Calculations on holes in Mg4ZnSe5 in R3m with r2SCAN with spin–orbit coupling yield a S (600 K, doping 1e+18 cm⁻³) of 575 uV/K, a S (600 K, doping 1e+19 cm⁻³) of 379 uV/K, a S (600 K, doping 1e+20 cm⁻³) of 201 uV/K and a S (600 K, doping 1e+21 cm⁻³) of 88 uV/K.
With OFR2, we obtain for HgScAu₂Si₂ in P6̄m2, hexagonal a V/N of 18 Å³/atom.
With r²SCAN, we obtain for KAsP₂O₇ in P2₁/c, monoclinic a formation energy from the elements of -2.1 eV per atom.
With r2SCANh, we obtain for dolomite (calcium magnesium carbonate) a lattice constant a of 4.798 Å and a unit-cell edge length c of 15.924 Å. Measurements on CaMg(CO3)2 (R-3) find a = 4.806, c = 16.006 Å (diffraction).
With HSEsol, we obtain for MgSnBi₂(110) surface in I4̄2d, tetragonal (7.1 Å film) a calculated bandgap energy of 0.4 eV.
With r2SCAN+U, we obtain for Li₄FeTeO₆ in C2, monoclinic an average net Bader charge per Li atom of 0.91 e, an average net Bader charge per Fe atom of 1.43 e, an average net Bader charge per Te atom of 3.37 e and an average net Bader charge per O atom of -1.40 e.
Calculations on CoNiCu₁₀ in C2/m, monoclinic with PBEsol+DMFT yield a maximum PM-phase persistent d-shell moment of 1.243 Bohr magnetons, a largest equal-time local magnetic moment of any d shell of 1.683 Bohr magnetons and a quasiparticle mass renormalization of 2.685.
Calculations on C₁₀H₁₈Cu₃N₄O₁₆P₄ in P1̄, triclinic with r2SCAN+rVV10 yield a bulk elastic modulus of 47 GPa.
Calculations on CrO(AsO₄) in P2₁/c, monoclinic with r2SCAN+U+rVV10 yield a Pugh's ductility index (B/G) of 1.29, a longitudinal sound velocity of 5.84 km/s, a transverse sound velocity of 3.60 km/s, a Debye sound velocity vD of 3.97 km/s, a Debye temperature θD of 530 K and a κph,min of 1.5 W m⁻¹ K⁻¹.
Calculations on KBe₂PuCl₈ in R3̄, rhombohedral with r2SCAN+rVV10 yield an energy above the ground-state hull of 53 meV/atom, a cohesive energy of the solid of 3.95 eV per atom, a ρ_calc of 3.34 g/cc and a ΔEf with SOC of -2.030 eV per atom.
Calculations on ZrTi3In3 in P63/m with r²SCAN yield a formation energy from the elements of -0.2 eV per atom.
With r²SCAN, we obtain for PbCd₄Se₅ in Imm2, orthorhombic (-1.5% uniaxial strain along [001]) a V/N of 31 Å³/atom.
Calculations on n-type conduction in NbRhSi in Pnma, orthorhombic with HSE06 with spin–orbit coupling yield a S (600 K, doping 1e+18 cm⁻³) of 9 uV/K, a S (600 K, doping 1e+19 cm⁻³) of 9 uV/K, a S (600 K, doping 1e+20 cm⁻³) of 8 uV/K and a S (600 K, doping 1e+21 cm⁻³) of -10 uV/K.
Calculations on I4/mcm Fe₂B(001) on top of Pna2₁ ZnSiN₂(010) with r2SCAN+rVV10 yield a shortest interatomic distance across the interface of 1.45 Å and an interface dipole of 1.29 eV.
With r²SCAN, we obtain for NdB₆ (neodymium hexaboride) in Pm3̄m, cubic a bare Drude plasma energy of 5.95 eV, a lowest plasmon frequency of 1.97 eV, a transparency bandwidth above the plasmon resonance of 0.29 eV, a −ε1/ε2 at 633 nm of 0.10, a solar absorptance αs (opaque) of 41 % and a visible light transmission (VLT) through a 10 nm film of 84 %.
Calculations on AgMnP2S6 in C2 with r2SCAN+rVV10 yield a % change in a per 1% change in cell volume of 0.13, a relative change in lattice constant b (%) for a volume expansion of 1% of 0.16 and a percent change in lattice parameter c per 1% change in volume of 0.65.
With r²SCAN, we obtain for Ca2Ti6O11N2 in Cm an elastic stiffness constant C44 of 76.7 GPa, an elastic stiffness constant C55 of 48.0 GPa, an elastic stiffness constant C66 of 39.2 GPa, an elastic stiffness constant C15 of 2.9 GPa, an elastic stiffness constant C25 of 1.6 GPa and an elastic stiffness constant C35 of 24.0 GPa.
Calculations on LaRhAsO in P4/nmm, tetragonal with r²SCAN yield a plasma frequency ωp of 3.23 eV, an rms Fermi velocity ⟨v_F²⟩^(1/2) of 4.49 ×10⁵ m/s, an interconnect figure of merit ρλ of 22.4 ×10⁻¹⁶ Ω m², a minimum plasma frequency of 0.29 eV, a ħω_p (max) of 3.95 eV and a ρλ along the most favorable axis of 15.0 ×10⁻¹⁶ Ω m².
Calculations on holes in Ca2MgMoO6 in P21/c with HSE06 with spin–orbit coupling (remark: The holes are so heavy that they may hop rather than move in bands, which the calculation assumes) yield a maximum PF/τ at 300 K of 10 ×10¹⁰ W/(m K² s), a maximum PF/τ at 600 K of 14 ×10¹⁰ W/(m K² s) and a maximum PF/τ at 900 K of 17 ×10¹⁰ W/(m K² s).
Calculations on YbPt₃Ga₂ in P6/mmm, hexagonal with r²SCAN yield a plasma frequency ωp of 4.13 eV, an rms Fermi velocity ⟨v_F²⟩^(1/2) of 5.27 ×10⁵ m/s, an interconnect figure of merit ρλ of 17.4 ×10⁻¹⁶ Ω m², a minimum plasma frequency of 2.48 eV, a ħω_p (max) of 6.23 eV and a ρλ along the most favorable axis of 8.28 ×10⁻¹⁶ Ω m².
With r²SCAN, we obtain for Ca3Hf2ZrP6 in C2/m a V/N of 21 Å³/atom.
With r²SCAN, we obtain for Zr₃Ru₂In in P4/mmm, tetragonal a distance between the nearest zirconium and ruthenium atoms of 2.80 Å and a distance between the nearest zirconium and indium atoms of 3.17 Å.
With r2SCAN+rVV10, we obtain for C₈H₁₉N₂O₂PS₂ in P1̄, triclinic an energy above the ground-state hull of 116 meV/atom, a cohesive energy of the solid of 4.18 eV per atom and a ρ_calc of 1.41 g/cc.
With HSE, we obtain for MnCo₃Pd in Imm2, orthorhombic (-3.6% biaxial strain in the (010) plane) a calculated bandgap energy of 0.0 eV.